[r²SCAN] NiCoCr in Imm2: mean Bader charge on chromium atoms = 0.67 e, mean Bader charge on cobalt atoms = -0.23 e, mean Bader charge on nickel atoms = -0.45 e
[r²SCAN] CuZrSnS4 in Imma, 119Sn Mössbauer spectrum: isomeric shift of Sn referred to CaSnO3 or SnO2 = 2.48 mm/s, Mössbauer quadrupole splitting of tin = -0.19 mm/s, electric field gradient V_zz at Sn = 2.23 ×10²¹ V/m², EFG asymmetry parameter η at the Sn site = 0.48
[r²SCAN] Co5LaGe3 in Cmcm (remark: the magnetic order is undecided): magnetization M = 0.00 μ_B/atom
[r2SCAN+rVV10] thallium vanadium sulfide in I-43m: V–S nearest-neighbor distance = 2.15 Å, Tl–S nearest-neighbor distance = 3.06 Å
[r2SCAN+rVV10] BiCa2F in P21/c: stiffness coefficient c44 = 25.6 GPa, stiffness coefficient c55 = 18.1 GPa, stiffness coefficient c66 = 27.6 GPa, stiffness coefficient c15 = 9.6 GPa, stiffness coefficient c25 = 2.2 GPa, stiffness coefficient c35 = -3.6 GPa
[r2SCAN+rVV10] In2SiS3 in P-1: V/N = 25.1 Å3/atom
[r²SCAN] GaFe3As in P-6m2: spectral width of the indefinite-permittivity range = 0.00 eV, absorptive part ε_2 of the interband dielectric function averaged from 800 to 2500 nm = 25
[r2SCAN+U+rVV10] Co2RbCs3Br8 in P-3m1: energy above the convex hull = 65 meV per atom, mass per unit volume = 3.77 g/cm³
[PBEsol] P3-VNaS2 (remark: not the ground state): a-axis length = 3.506 Å, c = 19.88 Å, mass per unit volume = 3.250 g/cm³, mean NN distance = 2.520 Å, shortest bond length from S to its first coordination sphere = 2.421 Å, largest S–ligand distance in the first coordination shell = 2.427 Å; vs experimental value: a = 3.346, c = 21.02 Å (diffraction)
[r2SCAN+U] CoSrAsO6 in P312: size of the Co NMR quadrupolar coupling C_Q = 155 MHz, Co NQR frequency ν_NQR (highest line) = 33.2 MHz, electric field gradient V_zz at As = 0.79 ×10²¹ V/m², EFG asymmetry parameter η at the As site = 0.04, size of the As NMR quadrupolar coupling C_Q = 5.94 MHz, As NQR frequency ν_NQR (highest line) = 2.97 MHz
[r²SCAN] Nb2TiZnPb4O12 in Pm: mean Bader charge on lead atoms = 1.41 e, mean Bader charge on zinc atoms = 1.35 e, mean Bader charge on titanium atoms = 2.30 e, mean Bader charge on niobium atoms = 2.82 e, mean Bader charge on oxygen atoms = -1.24 e
[PBE] AlNiY in P-62m: ΔH_f = -0.61 eV atom⁻¹